crystal  space group  theory  compression modulus [GPa]  measured
NiAu3  P4/mmm  r2SCAN+rVV10  174  -
hexagonal BiSc2Sb  #194  r2SCAN+rVV10  69  -
B2 CoAl  Pm-3m  DFT-r2SCAN  200  bulk modulus 162 GPa
tetragonal Fe3Ti5  #123  DFT-r2SCAN  161  -
orthorhombic PdCuSbSe3  #19  DFT-r2SCAN  41  -
tetragonal Mg2YSi2  #123  DFT-r2SCAN  74  -
tetragonal Ga5PdRu4  #123  DFT-r2SCAN  209  -
monoclinic GeBr2 (germanium dibromide)  #14  r2SCAN+rVV10  14  -